PBEsol+DMFT at 600 K, paramagnetic predicts that Mn4Ta2O9 (P-3c1) (double counting: following, kelvin: 600) has a PM-phase electronic gap within DMFT of 3.4 eV, a maximum persistent local magnetic moment along one axis in the paramagnetic state (DMFT) of 4.8 μ_B and a largest instantaneous local magnetic moment along one axis from DMFT of 4.85 μ_B. As measured, Mn4Ta2O9 (P-3c1) has a band gap of 3.5 eV (powder, UV-vis diffuse reflectance).
PBEsol+DMFT at 600 K, paramagnetic gives Ac2NiAlO6 (I4/mmm) (double counting: following, kelvin: 600) a PM-phase electronic gap within DMFT of 0.0 eV, a maximum persistent local magnetic moment along one axis in the paramagnetic state (DMFT) of 1.0 μ_B and a largest instantaneous local magnetic moment along one axis from DMFT of 1.36 μ_B.
PBEsol+DMFT at 600 K, paramagnetic predicts that CaMnVTe3 (P-6m2) (double counting: following, kelvin: 600) has a PM-phase electronic gap within DMFT of 0.7 eV, a maximum persistent local magnetic moment along one axis in the paramagnetic state (DMFT) of 4.8 μ_B and a largest instantaneous local magnetic moment along one axis from DMFT of 4.80 μ_B.
PBEsol+DMFT at 600 K, paramagnetic predicts that Mn2O(SO4) (C2/m) (double counting: following, kelvin: 600) has a PM-phase electronic gap within DMFT of 4.3 eV, a maximum persistent local magnetic moment along one axis in the paramagnetic state (DMFT) of 4.8 μ_B and a largest instantaneous local magnetic moment along one axis from DMFT of 4.87 μ_B.
PBEsol+DMFT at 600 K, paramagnetic gives MnVO3 (P-1) (double counting: following, kelvin: 600) a PM-phase electronic gap within DMFT of 0.7 eV, a maximum persistent local magnetic moment along one axis in the paramagnetic state (DMFT) of 4.8 μ_B and a largest instantaneous local magnetic moment along one axis from DMFT of 4.81 μ_B.
PBEsol+DMFT at 600 K, paramagnetic gives Rb2MnCl5 (Cmcm) (double counting: following, kelvin: 600) a PM-phase electronic gap within DMFT of 1.5 eV, a maximum persistent local magnetic moment along one axis in the paramagnetic state (DMFT) of 4.0 μ_B and a largest instantaneous local magnetic moment along one axis from DMFT of 4.12 μ_B.
PBEsol+DMFT at 600 K, paramagnetic predicts that KNiO2 (C2/m) (double counting: following, kelvin: 600) has a PM-phase electronic gap within DMFT of 0.4 eV, a maximum persistent local magnetic moment along one axis in the paramagnetic state (DMFT) of 1.0 μ_B and a largest instantaneous local magnetic moment along one axis from DMFT of 1.37 μ_B.
PBEsol+DMFT at 600 K, paramagnetic predicts that CaCrO3 (Pnma) (double counting: following, kelvin: 600) has a PM-phase electronic gap within DMFT of 0.0 eV, a m*/m_DFT from DMFT of 3.5, a Sommerfeld coefficient γ per formula unit from DMFT of 37.1 mJ/(mol K²), a maximum persistent local magnetic moment along one axis in the paramagnetic state (DMFT) of 1.8 μ_B and a largest instantaneous local magnetic moment along one axis from DMFT of 2.30 μ_B.